Within HSE06 hybrid DFT, the (1 0 0) facet of KGaPo₂ [I4/mcm] (8.7-Å-thick slab) is found to have a computed smallest valence-to-conduction band gap at the same k-point of 1.885 eV. Within DD-r2SCANH, SrPbZn₂Cl₈ [I-4] is found to have a computed smallest valence-to-conduction band gap at the same k-point of 6.660 eV and a 50th-percentile optical transition energy of 11.22 eV. Within SCAN, Ga4PAs3 [Amm2] is found to have a computed smallest valence-to-conduction band gap at the same k-point of 0.983 eV. In the lab, Ga4PAs3 (alloy, F-43m) shows a band gap of 1.72 eV (film, photoluminescence). Within evGW0@r2SCAN, GeCl₃ [R-3] (at a pressure of 3 GPa) is found to have a computed smallest valence-to-conduction band gap at the same k-point of 6.894 eV and a 50th-percentile optical transition energy of 12.28 eV. Within HSE06+D3, LiScCl₄ [P2/m] is found to have a computed smallest valence-to-conduction band gap at the same k-point of 4.596 eV. Within DD-r2SCANH, Mg₄ZnO₅ [I4/mmm] (at a pressure of 6 GPa) is found to have a computed smallest valence-to-conduction band gap at the same k-point of 7.420 eV. CS₂ (carbon disulfide) [P4₂/mnm] (at a pressure of 6 GPa) was studied in HISS, where its computed smallest valence-to-conduction band gap at the same k-point equals 3.312 eV. Si₂N₂O (disilicon dinitride oxide) [Cmc2₁] was studied in optB88-vdW, where its computed smallest valence-to-conduction band gap at the same k-point equals 5.014 eV. CdZn3O4 [P-4m2] (+1% uniaxial strain along [001]) was studied in HSE06 hybrid DFT, where its computed smallest valence-to-conduction band gap at the same k-point equals 1.808 eV, its ΔE vs. the undeformed cell equals 0.224 meV/atom and its uniaxial normal stress (compression negative) equals 0.571 GPa. Experiment gives CdZn3O4 (alloy, P63mc) a band gap of 2.46 eV (film, near-band-edge luminescence). Within HSE06 hybrid DFT, KTlSeS [Ima2] is found to have a computed smallest valence-to-conduction band gap at the same k-point of 2.132 eV. CaMgS₂ [R-3m] was studied in HSE06 hybrid DFT, where its computed smallest valence-to-conduction band gap at the same k-point equals 4.696 eV. Within GW (G0W0 from HSE06), monoclinic aluminum niobate [C2/m] is found to have a computed smallest valence-to-conduction band gap at the same k-point of 6.482 eV. Al₃PAsSb [C222] was studied in B3PW91, where its computed smallest valence-to-conduction band gap at the same k-point equals 2.129 eV. LiAcFeH6 [P3m1] was studied in DD-r2SCANH, where its computed smallest valence-to-conduction band gap at the same k-point equals 2.502 eV. Mg₃ZnO₄ [P3m1] (uniaxial strain ∥ [0001]: -2%) was studied in DFT (PBEsol), where its computed smallest valence-to-conduction band gap at the same k-point equals 2.128 eV. A (001) slab of SrCo₄Ge₆ (roughly 8 angstroms thick, using the ordered phase's crystallographic axes) was studied in vdW-DF-C09 (remark: doubtful: the gap is so narrow that the bands may be crossed or inverted), where its computed smallest valence-to-conduction band gap at the same k-point equals 0.120 eV. Y₄PdO₇ [C2/m] was studied in DFT (PBEsol), where its computed smallest valence-to-conduction band gap at the same k-point equals 1.083 eV. PbMgSe₂ [Pmc2₁] was studied in HSE06 hybrid DFT, where its computed smallest valence-to-conduction band gap at the same k-point equals 2.726 eV and its 50th-percentile optical transition energy equals 5.411 eV. Within AM05, NaLuRuH6 [F-43m] is found to have a computed smallest valence-to-conduction band gap at the same k-point of 2.579 eV. Within HSE06 hybrid DFT, Zn₃S₂Te [I-4m2] (ε_biax = +3.6% in the (001) plane) is found to have a computed smallest valence-to-conduction band gap at the same k-point of 2.215 eV, a ΔE vs. the undeformed cell of 13.48 meV/atom and an average in-plane stress (σxx + σyy)/2 (tensile > 0) of 2.625 GPa. Mg₃CdZnSeTe₄ [Cm] was studied in DFT-LDA, where its computed smallest valence-to-conduction band gap at the same k-point equals 1.144 eV. Zn₃STe₂ [P3m1] (uniaxial strain ∥ [1-100]: -0.5%) was studied in HSE06 hybrid DFT, where its computed smallest valence-to-conduction band gap at the same k-point equals 1.194 eV, its orientationally averaged effective hole mass (harmonic average) equals 0.334 mₑ, its ΔE vs. the undeformed cell equals 0.181 meV/atom and its uniaxial normal stress (compression negative) equals -0.345 GPa. α-boron (uniaxial ε_[11-20] = +1.6%, ε⊥ = 0) was studied in HSE06 hybrid DFT, where its computed smallest valence-to-conduction band gap at the same k-point equals 2.597 eV, its orientationally averaged effective hole mass (harmonic average) equals 0.279 mₑ, its ΔE vs. the undeformed cell equals 2.572 meV/atom and its uniaxial normal stress (compression negative) equals 7.226 GPa. Experiment gives B (amorphous) a smallest direct gap of 1.38 eV (film, from spectral dependence of imaginary permittivity, optical constants). Experiment gives unstrained B (β-rhombohedral, R-3m) a hole mass of 1.8 m_e. Within DD-r2SCANH, Na₂Ba₂UO₂S₄ [P-1] ((001) plane strained biaxially by +4.5%, remaining dimensions unchanged) is found to have a computed smallest valence-to-conduction band gap at the same k-point of 3.288 eV. niningerite (magnesium sulfide) was studied in HSE06@PBE, where its computed smallest valence-to-conduction band gap at the same k-point equals 4.885 eV. HfRuIrGa [F-43m] (on the lattice of TiRuIrGa) was studied in HSE06 hybrid DFT (remark: doubtful), where its computed smallest valence-to-conduction band gap at the same k-point equals 0.321 eV. Ag₂CdGeCl₆ [R3] (at the lattice parameters of Ag₂PbGeCl₆) was studied in B3PW91, where its computed smallest valence-to-conduction band gap at the same k-point equals 4.157 eV. Within r2SCAN meta-GGA, BaAg2Te2 [P-3m1] is found to have a computed smallest valence-to-conduction band gap at the same k-point of 1.405 eV. MgCd4Se2Te3 [I-4m2] was studied in WC, where its computed smallest valence-to-conduction band gap at the same k-point equals 0.821 eV. Mo₃PtS₇Te [Pm] was studied in GFN1-xTB (tight binding) (remark: doubtful: it relaxed to a cell whose proportions differ from the given one's by over 8%), where its computed smallest valence-to-conduction band gap at the same k-point equals 0.638 eV. Ca₂MgO₃ [P-3m1] was studied in HSE06 hybrid DFT, where its computed smallest valence-to-conduction band gap at the same k-point equals 5.938 eV and its orientationally averaged effective hole mass (harmonic average) equals 0.902 mₑ. Cd4Hg3S6Se [R3m] (at 1 GPa) was studied in B3PW91, where its computed smallest valence-to-conduction band gap at the same k-point equals 1.028 eV.